Simulation summary

Within r2SCAN, Bi2TiO5 (space group Cmc21) is found to have a bulk over shear modulus of 1.02, a longitudinal sound speed of 3.54 km/s, a transverse sound speed of 2.31 km/s, a mean sound speed of 2.53 km/s, a Debye temperature of 302 K and a minimum lattice thermal conductivity of 0.73 W/(m K).
Within HSE06, VMo3B4 (space group Cmc21) (ordered Cmc21 structure with 40% unlike-atom pairs) (remark: doubtful: it includes the strain energy of another functional's geometry) is found to have an energy of formation of -0.63 eV/atom.
Within HSE06, N(O) in Sr2CuGaO3S (space group P4/nmm) (4f site at (0.75, 0.25, 0.29)) (remark: further charges may be stable) is found to have a transition level above valence band (0/-1) of 0.41 eV and a transition level below conduction band (0/-1) of 1.65 eV.
Si(110) contacted by CoSi, with interfacial Al was studied in r2SCAN with HSE06 band edges (remark: this method failed its lab check), where its electron barrier equals 0.62 eV and its hole barrier equals 0.50 eV.
Cs3Rb2US6 (space group C2/m) was studied in r2SCAN+rVV10, where its states at the Fermi level equals 0.81 per eV per atom.
Within r2SCAN, trizirconium tetranitride (space group R-3m) is found to have a bulk modulus of 214 GPa. Experimentally, Zr3N4 (I-43d) has a bulk modulus of 213 GPa (equation of state).
Within r2SCAN, ZrF4 (space group P42/m) is found to have a strongest infrared line of 468 cm-1, a strongest infrared line's intensity of 402 km/mol, a total infrared intensity of 2442 km/mol and a highest polar longitudinal frequency of 644 cm-1.
Within PBEsol, SnGeSi10 (space group P3m1) is found to have an elastic constant C44 of 46.93 GPa, a Poisson's ratio (Hill average) of 0.254, a Vickers hardness (empirical estimate) of 7.471 GPa, a longitudinal speed of sound in a polycrystal of 6.992 km/s, a transverse speed of sound in a polycrystal of 4.014 km/s and an elastic Debye temperature of 479.0 K.
Ta4Nb5In (space group P4/mmm) was studied in r2SCAN, where its absorption of a small sphere in water (400 to 700 nm) equals 15 μm²/μm³ and its absorption of a small sphere in water (700 to 1350 nm) equals 4.2 μm²/μm³.
Within r2SCAN+rVV10, Ca3BiP (space group Pm-3m) is found to have a gap slope with pressure of 65.5 meV/GPa, a calculated gap slope with log volume of -2.69 eV, a calculated least direct gap slope with log volume of -2.69 eV and a hydrostatic bulk modulus of 41.0 GPa.
the I-42d AgAlSe2(101)/F-43m ZnS(100) interface was studied in r2SCAN+rVV10, where its work of separation equals 0.89 J/m², its shortest distance across equals 2.21 Å and its interface dipole equals -0.84 eV.
P63/mmc ZrNi3(0001) on F-43m InSb(111)A was studied in r2SCAN+rVV10 with HSE06 band edges (remark: this method failed a lab check: a barrier's change between two metals on one substrate), where its electron barrier equals 0.04 eV and its hole barrier equals 0.05 eV.
Within r2SCAN+rVV10, C32H16Cl2GeN8 (space group P-1) is found to have a volume of 10.6 Å³/atom.
MgGa2SiN4 (space group I-42m) was studied in r2SCAN, where its volume equals 10.9 Å³/atom.
The (0001) surface of Pd2Se3 (space group R-3c) (5.5 Å film) was studied in LDA, where its density of states within about 0.4 eV of the Fermi level equals 0.928 states/eV per atom.
Within HSE06, Pd2AsTe (space group P21/c) (remark: doubtful: it includes the strain energy of another functional's geometry) is found to have an energy of formation of -0.45 eV/atom.
ScMg2Cu9 (space group R-3m) was studied in r2SCAN, where its permittivity at 633 nm (ε1) equals -12 and its permittivity at 633 nm (ε2) equals 12.
Within r2SCAN, TaWB (space group P4/mbm) is found to have a mean ε2 of the transitions between bands from 800 to 2500 nm of 42.2, a mean absorption of a small sphere in water from 700 to 1350 nm of 5.3 μm² per μm³ and a mean absorption of a small sphere in water from 400 to 700 nm of 11.7 μm² per μm³.
Within r2SCAN, Ir2SnGe (space group Pmmn) is found to have a plasma frequency of 5.49 eV, a rms Fermi velocity of 8.31 ×10⁵ m/s, a resistivity times mean free path of 14.5 ×10⁻¹⁶ Ω m², a lowest plasma frequency of 4.41 eV, a highest plasma frequency of 6.18 eV and a resistivity times mean free path along best axis of 11.7 ×10⁻¹⁶ Ω m².
Te vacancy in BeTe (space group F-43m) was studied in r2SCAN with HSE06 band edges (remark: further charges may be stable), where its transition level above valence band (+2/+1) equals 1.12 eV, its transition level below conduction band (+2/+1) equals 1.58 eV, its transition level above valence band (+1/0) equals 1.42 eV, its transition level below conduction band (+1/0) equals 1.27 eV, its transition level above valence band (0/-2) equals 2.09 eV and its transition level below conduction band (0/-2) equals 0.60 eV.
Y2Mo4Al3C3 (space group C2/c) was studied in r2SCAN, where its electrons per atom (filled shells, C 2p) equals 3.1 and its band centre from the Fermi level (filled shells, C 2p) equals -4.49 eV.
Within r2SCAN with HSE06 band edges, V(Si) in 2H-carborundum is found to have a transition level above valence band (+2/+1) of 1.32 eV, a transition level below conduction band (+2/+1) of 1.84 eV, a transition level above valence band (+1/-1) of 1.73 eV, a transition level below conduction band (+1/-1) of 1.43 eV, a transition level above valence band (-1/-2) of 2.45 eV and a transition level below conduction band (-1/-2) of 0.71 eV.
Within r2SCAN+rVV10, glassy Bi0.67Zr0.33O1.665 (remark: a learned potential made the glass) is found to have a density of 7.586 g/cm³, a Young's modulus of 61.246 GPa, a mean coordination of the cations of 5.415, a mean bond length of 2.214 Å and a formation energy of -2.154 eV/atom.
C15H14ClCuN3O6 (space group P-1) was studied in r2SCAN+rVV10, where its energy above hull equals 374 meV/atom, its cohesive energy equals 4.85 eV/atom and its density equals 1.83 g/cm³.